Calculated properties

PW91 run on ordered AlP0.5As0.25Sb0.25 in Pmm2, No. 25 (remark: doubtful: it includes the strain energy of another functional's geometry) finished: formation energy = -0.48 eV/atom
LAK run on hcp technetium finished: electronic DOS in a window of about ±0.2 eV centered on the Fermi energy = 1.031 states/eV per atom, average v_F = 5.167 10⁵ m/s
r²SCAN run on TmCd3 in Cmcm, no spin finished: mass per unit volume = 9.28 g/cm3, density of states at the Fermi level = 0.382 per eV per atom
HSE06@PBE run on ordered Sn0.25Si0.75O2 in C2/m, No. 12, under uniaxial strain of +2% in the [010] direction, other dimensions fixed finished: calculated minimum vertical band gap = 4.656 eV
GGA-PBEsol run on potassium lanthanum sulfide (KLaS2) in R-3m, No. 166, under 1.5 GPa finished: lowest ω_opt(Γ) (< 0 if imaginary) = 104.8 1/cm, mean κ_lat (T = 300 K) = 4.733 W m-1 K-1, in-plane (⊥ c) lattice thermal conductivity at 300 K = 5.721 W m-1 K-1, c-axis component of the lattice thermal conductivity tensor at 300 K = 2.756 W m-1 K-1, average lattice thermal conductivity of the isotopically pure crystal at 300 K = 4.760 W m-1 K-1
r²SCAN+D4 run on dichlorine tetroxide (Cl2O4) in P212121, No. 19 finished: mass per unit volume = 2.15 g/cm3, energy relative to competing phases = 247 meV atom⁻¹
r²SCAN run on SrFe(CN)4 in C2/m finished: formation energy = -0.07 eV/atom
GGA-PBE run on B1 Rh1 Sc1 in P-62m, No. 189 finished: magnetic moment per atom = 0.00 Bohr magnetons per atom
r²SCAN run on CuZnBS3 in C2221 finished: mass per unit volume = 4.14 g/cm3, energy relative to competing phases = 30 meV atom⁻¹, cohesive energy per atom = 4.00 eV/atom
r²SCAN run on tungsten(VI) dichloride dioxide (WO2Cl2) in Pmn21, No. 31 finished: mass per unit volume = 4.40 g/cm3, cohesive energy per atom = 5.03 eV/atom [experiment: WO2Cl2 (orthorhombic): density = 4.67 g/cm³ (298 K)]
PET-OMat-S (machine-learned potential) run on AuCdSn2 in P-3m1 finished: lowest ω_opt(Γ) (< 0 if imaginary) = 40.72 1/cm
HSE run on CaWO4 in I41/a finished: calculated minimum direct band gap = 5.71 eV
HSE run on potassium dithioferrate (KFeS2) in C2/c, No. 15 finished: mean atomic volume = 26.4 Å3/atom [experiment: volume = 24.80 Å³/atom (diffraction)]
GGA-PBEsol run on cadmium diarsenide (CdAs2) in I4122, No. 98, (001) in-plane biaxial strain of -2.4% finished: lattice strain perpendicular to the (001) planes = 2.179 %
r²SCAN run on I4 Na4 Se1 Sr1 in I4/mmm, No. 139 finished: mean atomic volume = 32.9 Å3/atom
GGA-PBE run on AlB2-type scandium diboride in P6/mmm, No. 191 finished: electronic DOS in a window of about ±0.2 eV centered on the Fermi energy = 0.311 states/eV per atom, average v_F = 5.972 10⁵ m/s, free-carrier plasma energy averaged over all directions = 5.553 eV, bare in-plane plasma frequency ω_p,ab = 5.675 eV, Drude ħω_p (c-axis component) = 5.299 eV, ⟨ρλ⟩ (orientational average) = 9.982 10⁻¹⁶ Ω m²
GLLB-SC run on double perovskite Cs2AgInF6 in Fm-3m, No. 225 (remark: doubtful) finished: directional harmonic mean hole mass ⟨1/m_h*⟩⁻¹ = 2.433 m0
r²SCAN+rVV10 run on Bi2 Er1 I1 O4 in P4/mmm, No. 123 finished: formation energy = -2.16 eV/atom
r²SCAN run on Cu1 Mn1 O5 P1 in C2/c, No. 15 finished: maximum on-site magnetic moment = 3.30 μ_B, saturation magnetisation μ_0M_s = 0.40 T, magnetic energy difference ΔE = E_other − E_FM (lowest-energy other order) = -25 meV per magnetic atom
GGA-PBEsol run on Ta1 W2 in I4/mmm, No. 139 finished: bulk modulus B_0 = 285 GPa
HSE06@PBE run on Hf1 Pt1 S4 in P2/m, No. 10, uniaxially strained by +2% along [100] finished: calculated minimum vertical band gap = 1.790 eV
r²SCAN run on Nd3Fe2Ni9B4 in P6/mmm (remark: 4f moments left out) finished: maximum on-site magnetic moment = 3.00 μ_B, saturation magnetisation μ_0M_s = 0.29 T, absolute value of the spin polarization at E_F = 27 %, magnetic energy difference ΔE = E_other − E_FM (lowest-energy other order) = 42.1 meV per magnetic atom
r²SCAN+U run on Li1 O4 P1 V1 in Pnma, No. 62 finished: mass per unit volume = 3.48 g/cm3, energy relative to competing phases = 12 meV atom⁻¹
LDA run on C2 Si1 Ta1 in P3m1, No. 156 finished: mean atomic volume = 11.9 Å3/atom